Calculated properties

Calculations on Ba3GeN3H (R3m) with HSE06 yield a calculated band gap of 1.4 eV.
With HSE06, we obtain for LiSbS2 (Pna2_1) a calculated band gap of 1.0 eV.
With HSE06@PBE, we obtain for AlBN2 (P-4m2) a calculated band gap of 4.4 eV.
Calculations on BiNbO2Cl4 (Pm) with r2SCAN+rVV10 yield a calculated band gap of 0.2 eV.
With r²SCAN, we obtain for LaBeN2 (Immm) a calculated band gap of 0.0 eV.
With HSE06, we obtain for BaAl2SiO6 (P1) a calculated band gap of 6.7 eV.
With HSE06, we obtain for NaCaYF6 (P3) a calculated band gap of 10.1 eV.
With r2SCANh, we obtain for Cs2NbOCl5 (I4mm) a calculated band gap of 3.2 eV.
Calculations on Sc2Ti3CH2 (R-3m) with PBEsol yield a calculated band gap of 0.0 eV.
With HSE06, we obtain for Tl2Cu2SiSe4 (C2) a calculated band gap of 1.2 eV.
With GW (G0W0 from PBE), we obtain for antifluorite lithium selenide (uniaxially strained by +1.6% along [001]) a calculated band gap of 4.4 eV.
Calculations on MgPbO2 (P4mm) with r2SCAN+rVV10 yield a calculated band gap of 2.0 eV.
Calculations on Ti7S12 (P-1) with r²SCAN yield a calculated band gap of 0.0 eV.
With HSE06, we obtain for half-Heusler HfPdSn a calculated band gap of 0.6 eV.
With r2SCAN+rVV10, we obtain for K2TiAt6 (P4/mnc) a calculated band gap of 0.8 eV.
Calculations on AgGaS2 (C222) with HSE06 yield a calculated band gap of 2.0 eV. As measured, AgGaS2 (I-42d) has a band gap of 2.7 eV (77 K, photoluminescence excitation).
With r2SCAN+rVV10, we obtain for rhenium sulfide selenide (F-43m) a calculated band gap of 0.6 eV. In the lab, ReSeS (alloy, P-1) shows an optical gap of 1.39 eV (exciton peak in optical absorption).
With HSE06, we obtain for bismuth orthoborate (P2_1/c) a calculated band gap of 4.4 eV.
Calculations on Sr2SbTe (C2/m) with HSE06 yield a calculated band gap of 0.3 eV.
Calculations on NaMoS2 (P-1) with HSE06 yield a calculated band gap of 1.5 eV.
With GLLB-SC, we obtain for wurtzite GaN (P63mc) a calculated band gap of 3.2 eV. Measurements on it find a band gap of 3.39 eV (bulk).
Calculations on beta-MgPd3 with AM05 yield a calculated band gap of 0.0 eV.
With r²SCAN, we obtain for Ca2LaSbO6 (Pc) a calculated band gap of 4.7 eV.
With GW (G0W0 from PBE), we obtain for B1 lead sulfide a calculated band gap of 0.6 eV. Measurements on it find a band gap of 0.41 eV (bulk).
With HSE06, we obtain for potassium iodate (P2_13) a calculated band gap of 5.5 eV. As measured, KIO3 (P1) has an optical gap of 4.02 eV (single crystal, 298 K, optical absorption edge).
Calculations on AlSb (I-43d) with HSE06 yield a calculated band gap of 1.4 eV. In experiments on AlSb (zincblende, F-43m), the band gap is 1.63 eV.
With HSE06, we obtain for indium selenide chloride (R3m) a calculated band gap of 2.5 eV.
Calculations on Ga2AlPAs2 (I-4m2) with r²SCAN yield a calculated band gap of 1.8 eV.
With r²SCAN, we obtain for hexagonal close-packed aluminum a calculated band gap of 0.0 eV. As measured, Al (phase not stated) has a band gap of 0 eV (a metal, no gap).
With GW (G0W0 from r2SCAN), we obtain for ordered Ba2.5Sr0.5O5C (P2/c) a calculated band gap of 6.1 eV.
Calculations on InAl2N3 (P3m1) with PBEsol0 yield a calculated band gap of 3.0 eV.
Calculations on Zn2HfSnO6 (P2_1/c) (+3% isotropic strain within the (010) plane) with HSE06@PBE yield a calculated band gap of 3.7 eV.